r2SCAN with HSE06 band edges gives N on O's site in Cu2ScInO4 (space group P-3m1) (site 2d at 1/3 2/3 0.41) (remark: further charges may be stable) a zero phonon line (electron capture at charge 0) of 1.49 eV, a relaxation energy (electron capture at charge 0) of 0.37 eV, a mean phonon energy (electron capture at charge 0) of 66 meV, a lower bound on the Huang Rhys factor (electron capture at charge 0) of 5.5, a classical barrier to nonradiative capture (electron capture at charge 0) of 0.85 eV and an emission peak if radiative (electron capture at charge 0) of 1.12 eV.
HSE06 gives orthorhombic MgGaF5 (space group No. 20) a computed band gap of 8.34 eV.
a hybrid's calculation of manganese's light (HSE06 ΔSCF on r2SCAN+U's structure, scaled to measurement) predicts that CdI2-type MgI2 has an energy of Mn²⁺'s emission of 1.876 eV.
r²SCAN gives tetragonal Co2Pt4AuCu (space group No. 99) (-3% equibiaxial strain in (110)) a computed band gap of 0.00 eV.
r²SCAN gives tetragonal LaNiRhSi2 (space group No. 129) a quadrupole coupling size (Ni) of 4.35 MHz, a highest NQR line (Ni) of 2.17 MHz, a field gradient Vzz (Rh) of 1.36 ×10²¹ V/m² and a field gradient's asymmetry (Rh) of 0.00.
r2SCAN with spin–orbit coupling predicts that orthorhombic Sc5NbCo6 (space group No. 71) has an orbital moments (spins along c, Nb) of -0.004 μB and an orbital moments (spins along b, Nb) of -0.006 μB.
r²SCAN predicts that ZnGa2O4 spinel has a lattice thermal conductivity in its best direction at 300 K by the Boltzmann equation in r2SCAN of 23.68 W/(m K).
r2SCAN with HSE06 band edges predicts that a hydrogen interstitial defect in rhombohedral LiNbO2 (space group No. 160) (under the most favorable growth conditions for the defect) has a formation energy with Fermi level at valence band top (charge +1) of 1.74 eV, a formation energy with Fermi level at valence band top (charge 0) of 3.26 eV and a formation energy with Fermi level at valence band top (charge -1) of 5.30 eV.
r²SCAN gives monoclinic CsCuAs (space group No. 12) a density of states within about 0.2 eV of the Fermi level of 0.622 states/eV per atom.
r²SCAN predicts that trigonal DyTaN2S (space group No. 156) has an energy of formation of -1.66 eV/atom.
HSE06 gives monoclinic BaGeTe2 (space group No. 15) an electronic permittivity of 7.77, a refractive index of 2.79, a birefringence of 0.631, a reflectance below the gap of 0.223 and an electronic polarisability of 25.2 Å³ per formula unit.
PBEsol+D3(BJ) predicts that tetragonal Li2BaSnO4 (space group No. 121) has a volume of 13.5 Å³/atom.
rev-vdW-DF2 predicts that SrZrO3 (space group Pnma) has a volume of 13.9 Å³/atom. In the lab, SrZrO3 (Pnma) shows a volume of 13.79 Å³/atom (diffraction).
PBEsol predicts that orthorhombic Y2PtZn (space group No. 38) has a lowest optical phonon at the zone centre (negative if imaginary) of 96.30 cm⁻¹, an electron-phonon coupling constant λ of 0.421 and an electrons' mean free path at 300 K of 4.911 nm.
HSE06 predicts that BeAl2Te2Se2 (space group P1) has a computed band gap of 2.73 eV.
r2SCAN+rVV10 with HSE06 band edges predicts that F-43m ScPtSb(100) on P4mm BaTiO3(100) has a valence offset (film less substrate) of 3.51 eV and a conduction offset (film less substrate) of 1.00 eV.
r2SCAN+U+rVV10 predicts that Cs2RbNiBr6 (space group P-3m1) has a plasma frequency of 0.99 eV, a rms Fermi velocity of 2.62 ×10⁵ m/s, a resistivity times mean free path of 135 ×10⁻¹⁶ Ω m², a lowest plasma frequency of 0.04 eV, a highest plasma frequency of 1.21 eV and a resistivity times mean free path along best axis of 90.0 ×10⁻¹⁶ Ω m².
MACE-MPA-0 (machine-learned potential) predicts that tetragonal Sc4ZrAg (space group No. 123) (+1.6% equibiaxial strain in (001)) has an energy relative to the unstrained cell of 2.285 meV/atom and a mean in-plane stress, positive in tension of 0.984 GPa.
HSE06 predicts that interstitial Fe in 2H-WS2 (space group P63/mmc) has a zero phonon line (hole capture at charge 0) of 1.42 eV, a relaxation energy (hole capture at charge 0) of 0.18 eV, a mean phonon energy (hole capture at charge 0) of 35 meV, a lower bound on the Huang Rhys factor (hole capture at charge 0) of 5.0, a classical barrier to nonradiative capture (hole capture at charge 0) of 2.20 eV and an emission peak if radiative (hole capture at charge 0) of 1.25 eV.
LDA gives cubic CoO (space group No. 216) (parallel spins) a density of states within about 0.4 eV of the Fermi level of 1.097 states/eV per atom, a spin polarisation near the Fermi level of 20.08 % and a largest spin moment on one atom of 1.305 μB. Experimentally, CoO (NaCl type, Fm-3m) has an ordered moment of 3.8 μB (for Co, extrapolated to 0 K).
r2SCAN+rVV10 with HSE06 band edges predicts that interstitial I in RbMgAsI6 (space group P312) (in equilibrium with the phases into which the crystal would decompose) has a formation energy with Fermi level at valence band top (charge +1) of -0.73 eV, a formation energy with Fermi level at valence band top (charge 0) of 0.92 eV and a formation energy with Fermi level at valence band top (charge -1) of 2.59 eV.
r2SCAN's bands fitted to HSE06's (with spin-orbit coupling) predicts that trigonal Mg2Ga2Te2S3 (space group No. 164) has a band gap of the bands used, in HSE06 with spin-orbit coupling of 1.99 eV.
r²SCAN predicts that hexagonal SiP2O7 (space group No. 176) has an electron Frohlich coupling of 1.86, an electron polaron binding of 209 meV, an electron polaron mass of 0.75 m_e, a hole Frohlich coupling of 4.03, a hole polaron binding of 465 meV and a hole polaron mass of 8.6 m_e.
r²SCAN gives orthorhombic Y2Mo3O12 (space group No. 60) a bulk modulus of 31 GPa.
PBEsol predicts that K2AuCuTe2 (space group P-6m2) has a lowest optical phonon at the zone centre (negative if imaginary) of 33.67 cm⁻¹.
r2SCAN+U gives hexagonal Cu3Ga2VO6 (space group No. 193) a density of 5.93 g/cm³ and an energy above competing phases of 19 meV/atom.
PBEsol predicts that Rh2AlB2 (space group I4/mmm) has a phonon-limited resistivity at 300 K of 35.7 μΩ cm.
HSE06 with spin–orbit coupling predicts that free holes in monoclinic Ta2O5 (space group No. 12) has a Seebeck coefficient at 600 K (doping 1e+18 per cm³) of 746 μV/K, a Seebeck coefficient at 600 K (doping 1e+19 per cm³) of 548 μV/K, a Seebeck coefficient at 600 K (doping 1e+20 per cm³) of 351 μV/K and a Seebeck coefficient at 600 K (doping 1e+21 per cm³) of 167 μV/K.
PBEsol predicts that the (010) surface of Hf2NiP (space group P21/m) (7.1 Å film) has a work function of 3.81 eV.
r2SCAN+U gives TiV5O8 (space group Cm) (remark: the magnetic order is undecided) a largest atomic moment of 2.07 μB and a magnetisation of 0.08 T.
r2SCAN+rVV10 predicts that a-Si0.495C0.505:H (7 at.% H, 2.672 g/cc) (remark: a learned potential made the glass) has a harmonic heat capacity (500 K) of 1.04 J/(g K) and a harmonic heat capacity (600 K) of 1.11 J/(g K).
r²SCAN predicts that Bi2In4S9 (space group P-3c1) has a specific heat at 300 K of 0.304 J/(g K).